DFT results

Zn2NiF6 [C2/m]; r2SCAN+U; nearest neighbours (Zn–F) 1.89 Å; nearest neighbours (Ni–F) 1.95 Å
Bi2TeO6 [P21/c, #14], Va(O) defect, site 4e at 0.14 0.09 0.22; r2SCAN with HSE06 band edges (remark: further charges may be stable); zero phonon line (electron capture at charge +2) 2.58 eV; relaxation energy (electron capture at charge +2) 1.68 eV; mean phonon energy (electron capture at charge +2) 25 meV; lower bound on the Huang Rhys factor (electron capture at charge +2) 67.5; classical barrier to nonradiative capture (electron capture at charge +2) 0.12 eV; emission peak if radiative (electron capture at charge +2) 0.90 eV
RuPd2Al3 [P4/mmm]; r2SCAN meta-GGA; quadrupole coupling size (Pd) 48.7 MHz; highest NQR line (Pd) 14.6 MHz
MgWPt6 [Fm-3m]; r2SCAN meta-GGA; colour CIELAB (L*) 84; colour CIELAB (a*) 0.00; colour CIELAB (b*) -2; colour CIELAB (C*) 2
Pb2Si3 [R-3m, #166]; PET-OMAD-S (machine-learned potential); shear modulus (Hill average) 24.04 GPa; Young's modulus (Hill average) 62.36 GPa; elastic constant C11 89.51 GPa; elastic constant C12 35.05 GPa; elastic constant C13 28.37 GPa; elastic constant C33 98.78 GPa
CsCl-type CoSi, -1.6% uniaxial strain along [001]; r2SCAN meta-GGA (remark: doubtful); energy relative to the unstrained cell 2.309 meV/atom
AmS2O9 [P-1, #2]; r2SCAN meta-GGA; electrons per atom (filled shells, Am 6d) 1.5; band centre from the valence band top (filled shells, Am 6d) -4.15 eV; electrons per atom (filled shells, Am 5f) 5.9; band centre from the valence band top (filled shells, Am 5f) -1.67 eV; electrons per atom (filled shells, S 3p) 1.3; band centre from the valence band top (filled shells, S 3p) -6.35 eV
NiAuSb4 [P21/c]; r2SCAN meta-GGA; net magnetic moment 0.00 μB per atom
BaY2NiO5 [Immm, #71]; r2SCAN meta-GGA; volume 13.6 Å³ per atom [lab value: volume = 13.63 Å³/atom (294 K, diffraction)]
Ca2AgAuSb2 [Pm, #6]; r2SCAN+rVV10; mean Bader basin volume (Ca) 13.9 Å³; mean Bader basin volume (Ag) 24.1 Å³; mean Bader basin volume (Au) 28.1 Å³; mean Bader basin volume (Sb) 36.6 Å³
Cu2Al5, (101) film, about 8 Å thick, with Co for the outermost Cu; HSE06 hybrid DFT (remark: doubtful); density of states within about 0.2 eV of the Fermi level 0.276 states/eV per atom; largest spin moment on one atom 1.759 μB
Rb3Ni2F9 [P63/mmc, #194]; PBE+U; largest spin moment on one atom 2.290 μB
Y4BiSb3 [Pm-3m]; r2SCAN+rVV10 (remark: metallic, and in good metals electrons carry most of the heat); bulk over shear modulus 1.60; longitudinal sound speed 4.28 km/s; transverse sound speed 2.50 km/s; mean sound speed 2.77 km/s; Debye temperature 265 K; minimum lattice thermal conductivity 0.53 W/(m K)
BaCaTaN3 [Cmcm, #63], positive charge carriers (holes); r2SCAN + spin-orbit coupling; Seebeck coefficient at 600 K (doping 1e+18 per cm³) 765 μV/K; Seebeck coefficient at 600 K (doping 1e+19 per cm³) 567 μV/K; Seebeck coefficient at 600 K (doping 1e+20 per cm³) 370 μV/K; Seebeck coefficient at 600 K (doping 1e+21 per cm³) 182 μV/K
SrTiGe2O7 [C2]; r2SCAN meta-GGA; formation energy -2.52 eV per atom
Na3CuSn2Ge2 [Pmmn, #59], (110) surface plane; r2SCAN meta-GGA (remark: may be polar); surface energy 0.32 J/m²